Simulation summary

When Zn4NbZr (space group F-43m) is calculated with DFT-r2SCAN, the energy above hull is 23 meV/atom, the cohesive energy is 3.28 eV/atom, the states at Fermi level is 0.48 per eV per atom, the unenhanced Sommerfeld coefficient is 6.84 mJ/(mol K²) and the density is 7.88 g/cm³. When Ta2N (space group P-31m) is calculated with DFT-r2SCAN, the energy above hull is 0.0 meV/atom, the cohesive energy is 7.94 eV/atom, the states at Fermi level is 0.29 per eV per atom, the unenhanced Sommerfeld coefficient is 2.07 mJ/(mol K²), the density is 15.67 g/cm³ and the formation energy with spin-orbit coupling is -1.037 eV/atom. When Ta2N (P-31m) is measured, the formation enthalpy is -270.7 kJ/mol (298.15 K, combustion bomb calorimetry). When Ta2N (P63/mmc) is measured, the cohesive energy is 7.98 eV per atom (atomization enthalpy at 298 K, thermochemical cycle). When Ta2N (hexagonal, P63/mmc) is measured, the density is 15600 kg/m³. When Ga2RhRuLa (space group I-4m2) is calculated with DFT-r2SCAN, the energy above hull is 0.0 meV/atom, the cohesive energy is 4.99 eV/atom, the states at Fermi level is 0.33 per eV per atom, the unenhanced Sommerfeld coefficient is 3.90 mJ/(mol K²) and the density is 8.52 g/cm³. When Ga3Cu2Pd (space group Pmc21) is calculated with DFT-r2SCAN, the energy above hull is 54 meV/atom, the cohesive energy is 3.64 eV/atom, the states at Fermi level is 0.23 per eV per atom, the unenhanced Sommerfeld coefficient is 3.24 mJ/(mol K²) and the density is 8.64 g/cm³.